Heusler PbPd₂Y was studied in r2SCAN, where its V/N equals 20.0 Å^3/atom. Experiment gives PbPd2Y (Fm-3m) a volume of 19.46 Å³/atom (diffraction). Within PBEsol, bcc molybdenum (+3% axial strain along [111] at fixed cross-section) is found to have a resistivity ρ at 300 K of 6.0 μΩ·cm. When unstrained Mo (Im-3m) is measured, the resistivity is 5 μΩ cm (bulk). Within r2SCAN, double perovskite NbScCa₂O₆ is found to have an ion-clamped dielectric constant (r²SCAN) of 4.54. NiMnO2 in Fd-3m was studied in r2SCAN, where its formation energy equals -1.53 eV per atom.